DFT results

r2SCAN predicts that Cr₂Cu₅Ga₃ (C2/m, monoclinic) has a maximum magnetic moment on an individual atom of 2.67 μB, a μ_0M_s of 0.01 T and a modulus of the electron spin polarization P(EF) of 6 %. r²SCAN+U gives Ba₂CoNpO₆ (Fm-3m, cubic) a distance to the convex hull of 0.0 meV/atom, a ρ of 7.61 g/cc and a formation enthalpy with spin-orbit coupling of -2.996 eV atom⁻¹. rev-vdW-DF2 predicts that Bi₄Sb₂Te₃ (P-3m1, trigonal) has a total magnetic moment per atom of 0.00 Bohr magnetons per atom. r2SCAN gives YMn2CP (Cmcm) a 450 nm reflectance of 42 %, a 550 nm reflectance of 47 %, a 633 nm reflectance of 48 % and a 650 nm reflectance of 48 %. PBEsol gives SnSi3Ge4 (P3m1) (remark: metallic, and in good metals electrons carry most of the heat; the lattice part leaves out scattering by electrons, so may be too high) a lowest zone-center optical phonon frequency (negative if imaginary) of 44.03 cm^-1, a mean κ_lat (T = 300 K) of 23.23 W/mK, a κL perpendicular to c at room temperature of 28.56 W/mK, a c-axis lattice thermal conductivity at room temperature of 12.55 W/mK and an average lattice thermal conductivity of the isotopically pure crystal at room temperature of 25.81 W/mK. r²SCAN + spin-orbit coupling gives calcium titanium sulfide (CaTiS₃) (Pnma, orthorhombic) (remark: The undoped crystal's own electrons and holes change the coefficient by 10 μV/K or more up to 10¹⁸ per cm³ at 600 K and up to 10¹⁹ at 900 K, and the second set's often at heavier doping and lower temperature too. Those values, of which some even have their sign reversed, hang on the gap, and on giving electrons and holes the same relaxation time. r2SCAN usually makes a gap too narrow. HSE06 gives these bands a gap of 1.00 eV) an intrinsic S at room temperature (DOS scattering model) of 775 μV K⁻¹, an intrinsic S at T = 600 K (DOS scattering model) of 359 μV K⁻¹ and an intrinsic S at T = 900 K (DOS scattering model) of 199 μV K⁻¹. HSE06 gives As on Ge's site next to interstitial H in rutile GeO2 (P42/mnm) a metastable charge-state transition level (+2/+1) referenced to the VBM of 3.26 eV, a metastable charge-state transition level (+2/+1) under the CBM of 0.48 eV, a metastable charge-state transition level (+1/0) referenced to the VBM of 2.73 eV and a metastable charge-state transition level (+1/0) under the CBM of 1.01 eV. LDA gives MnPd₃ (P6₃/mmc, hexagonal) an electronic density of states near the Fermi level (within about 0.2 eV) of 1.171 states/eV per atom and a largest local magnetic moment (spin contribution) of 3.791 μB. When MnPd3 (I4/mmm) is measured, the ordered moment is 4 μB (powder, for Mn, neutron diffraction). r²SCAN+rVV10 gives P63/m Nb3Te4(10-10) on Pnma GdAlO3(001) a closest atomic contact across the interface of 1.97 Å and a dipole-induced potential shift at the interface of -0.140 eV. r2SCAN gives the 155Gd Mössbauer resonance in GdTl (P4/mmm, tetragonal) a Gd IS (vs. SmPd₃ source) of 0.42 mm/s, a gadolinium nuclear quadrupole coupling e²Qq of 0.54 mm/s, a principal component of the electric field gradient at the gadolinium site of 1.24 ×10²¹ V/m² and a gadolinium electric field gradient (EFG) asymmetry parameter of 0.00. r²SCAN+rVV10 with HSE06 band edges predicts that a Si₂N₂O (010)/Ag₂SO₄ (001) heterostructure has a valence band offset ΔEv (positive if lower in the substrate) of 0.0997 eV and a conduction band offset ΔEc (positive if lower in the substrate) of 3.59 eV. PBEsol predicts that Y2ZrAg3 (P-3m1) has an atomic volume of 21.7 Å^3/atom. PBEsol gives B2NP (Pmn21) a lowest zone-center optical phonon frequency (negative if imaginary) of 205.4 cm^-1, a mean κ_lat (T = 300 K) of 81.39 W/mK and an average lattice thermal conductivity of the isotopically pure crystal at room temperature of 86.53 W/mK. r2SCAN gives Cu₂Zn₆Al (C2/m, monoclinic) an interband ε2 at 0.5 eV of 135, an interband ε2 at 0.75 eV of 60, an interband ε2 at 1 eV of 44, an interband ε2 at 1.25 eV of 36, an interband ε2 at 1.5 eV of 31 and an interband ε2 at 2 eV of 18. r²SCAN+rVV10 predicts that Cs₂Ge₃Br₈ (C2/m, monoclinic) has an occupied Br 4p band center relative to the valence band maximum of -1.98 eV. r²SCAN with hybrid band edges gives 4H-SiC with an a-Hf₀.₇Zn₀.₃O₁.₇ overlayer (remark: a learned potential made the glass) a valence band offset ΔEv (positive if lower in the insulator) of 1.948 eV. r²SCAN+rVV10 predicts that Ag₄Hg₃Sn₂Se₉ (P1, triclinic) has a theoretical Eg of 0.52 eV. r2SCAN predicts that Ba4SbAs (P4/mmm) has a theoretical Eg of 0.00 eV. r2SCAN gives the 189Os Mössbauer spectrum of TlCuOsO5 (C2/c) a δ(Os) relative to the ¹⁸⁹Ir source of -1.26 mm/s. r2SCAN predicts that Y₅AgIn₄ (P4/mmm, tetragonal) has an elastic constant C11 of 83.0 GPa, an elastic constant C12 of 45.8 GPa, an elastic constant C13 of 57.6 GPa, an elastic constant C33 of 83.6 GPa, an elastic constant C44 of 47.2 GPa and an elastic constant C66 of 43.4 GPa. RPA+ on r²SCAN's orbitals gives interstitial chlorine diffusion in zinc-blende indium(III) phosphide (1+ charge state) (remark: not checked against measurements) a three-dimensional diffusion barrier of 1.22 eV. r²SCAN+rVV10 predicts that AgBi (P63/mmc) has an electronic DOS at the Fermi energy of 0.42 per eV per atom. r2SCAN predicts that ScNiZn (Cmcm, orthorhombic) has an intraband plasma frequency Ωp of 4.8 eV, a square root of the mean-square Fermi velocity of 0.47 ×10⁶ m/s, a N(EF) for both spins of 0.59 per eV per atom, an electron–phonon coupling constant λ of 0.36, a transport EPC parameter of 0.35 and a phonon energy at which the cumulative transport electron-phonon coupling reaches half its total of 19 meV. r2SCAN predicts that Ni₅CuAl₆ (Cmmm, orthorhombic) has an average Bader volume per Ni atom of 18.0 Å³, an average Bader volume per Cu atom of 16.8 Å³ and an average Bader volume per Al atom of 6.0 Å³. r2SCAN predicts that CsCdAlCl₆ (P312, trigonal) has a non-SOC r2SCAN band gap of 5.02 eV. an estimate of Ce³⁺'s light (PBEsol ΔSCF and a learned potential's force constants, scaled to measurement) gives LiGd₂SiB₃O₁₀ (P2₁, monoclinic) an estimated photon energy of 5d → 4f emission from trivalent cerium of 3.27 eV. HISS predicts that MgPd2 (Pnma) has an electronic density of states near the Fermi level (within about 0.4 eV) of 0.165 states/eV per atom. r2SCAN predicts that the (131) surface of Zr5TiN6 (C2/m) has a workfunction of 2.20 eV. HSE06 predicts that a neutral vacancy on the gallium sublattice (next to 1 As and 3 Sb) in In₅Ga₂AsSb₆ (Cm, monoclinic) (supercell of 42 atoms) has a theoretical occupied-unoccupied gap of 0.000 eV. Ziman's formula (on r²SCAN's electron-phonon coupling, with PBEsol's spin-orbit correction) predicts that LuCu₄Be (R3m, rhombohedral) has a temperature coefficient of the phonon-limited resistivity at room temperature (r2SCAN, with any spin-orbit correction) of 0.382 % per K. r²SCAN+rVV10 with HSE06 band edges predicts that Te on Se's site in Y2TeSe2 (Immm) (in the growth that favours it most) has an E_form at the VBM (q = +4) of 0.64 eV, an E_form at the VBM (q = +1) of 0.03 eV and an E_form at the VBM (q = 0) of 0.13 eV. r2SCAN gives the random-alloy phase of Al₀.₅Y₀.₅B₂ (P6/mmm, hexagonal) (remark: The cell didn't keep the structure that is given, since its atoms moved up to 0.9 Å from their sites, so its values are those of a distorted form) an atomic volume of 10.9 Å^3/atom.